HfTi2N4 [P2/c, monoclinic] by r²SCAN => calculated band gap 0.92 eV
LuFe4Ge2 [P4_2/mnm, tetragonal] by r²SCAN => energy of formation -0.25 eV per atom
Li2NpSn3Se6 [C2/m, monoclinic] by r²SCAN+rVV10 => sizes of spin moments (with spin-orbit coupling, Np) 2.97 μB
MgZn2S3(110) surface [Cmc2_1, orthorhombic], MgZnS2-terminated, with Zn2S2 beneath by r²SCAN => tensile surface stress averaged over directions 0.2 N/m
Sc2Fe3Al9 [C2/c, monoclinic] by r²SCAN => energy of formation -0.35 eV per atom
ZnNpF6 [Fm-3m, cubic] by r²SCAN => nearest neighbours (Zn–F) 2.01 Å, nearest neighbours (Np–F) 2.17 Å
Bi3O2S3 [I4/mmm, tetragonal] by r²SCAN+rVV10 => energy of formation -0.84 eV per atom
ZnMnF6 [R-3] by r²SCAN+U => field gradient Vzz (Zn) -0.59 ×10²¹ V/m², field gradient's asymmetry (Zn) 0.00, quadrupole coupling size (Zn) 1.74 MHz, highest NQR line (Zn) 0.521 MHz, field gradient Vzz (Mn) -0.196 ×10²¹ V/m², field gradient's asymmetry (Mn) 0.00
In2S3 (indium(III) sulfide) [Imm2, orthorhombic] by r²SCAN and r²SCAN+rVV10 (remark: signs depend on the cell's orientation) => ions' part of the Pockels coefficient (r51) 12.8 pm/V, ions' part of the Pockels coefficient (r13) 0.41 pm/V, ions' part of the Pockels coefficient (r23) -0.64 pm/V, ions' part of the Pockels coefficient (r42) -0.45 pm/V, ions' part of the Pockels coefficient (r33) -0.61 pm/V
Ag2HgGeTeSe3(001) surface [Cm, monoclinic] by r²SCAN => surface energy 0.23 J/m²
Ag3AuSe2 [R-3m, rhombohedral] by LDA (remark: doubtful: it relaxed to a cell whose proportions differ from the given one's by over 8%) => volume 27.5 Å³ per atom [experiment: Ag3AuSe2 (I4132): volume 20.62 Å³/atom (diffraction)]
NaCmBr4 [P-1, triclinic] by HSE => calculated band gap 4.82 eV